LuCrC₂ (No. 62) by DFT-r2SCAN → E_f -0.24 eV atom⁻¹
LuSc₂Co (No. 12) by DFT-PBEsol → V/N 20.5 Å3/atom
zinc-blende InAs (No. 216) by DFT-PBEsol → bulk modulus K 56 GPa [experimental value: bulk modulus 58.4 GPa]
Al2SiO5 (P-1) by DFT-HSE06 → calculated minimum vertical gap between the valence and conduction bands 6.86 eV [experimental value: Al2SiO5 (Pnma): band gap 9.1 eV (single crystal, XPS valence edge plus core-level electron energy loss onset)]
Bi₂O₂S (No. 58), start: r²SCAN by GW (G0W0@r²SCAN) → calculated E_g 1.66 eV
CsK4LiSb2 (P63/mmc) by r²SCAN+rVV10 → V/N 41.2 Å3/atom
Fe4CuAl8 (I4/mmm), double counting: fixed, kelvin: 600 by PBEsol+DMFT at 600 K with a fixed double counting, paramagnetic → E_g (DMFT, paramagnetic) 0.0 eV, effective mass enhancement from dynamical mean-field theory 1.3, DMFT-calculated electronic heat capacity coefficient per f.u. 7.5 mJ/(mol K²), largest long-lived local moment along one axis in paramagnetic DMFT 0.1 μB, largest equal-time local moment along one axis in DMFT 1.60 μB
Cs₂KSbCl₆ (No. 225) by DFT-HSE06 → calculated minimum vertical gap between the valence and conduction bands 4.20 eV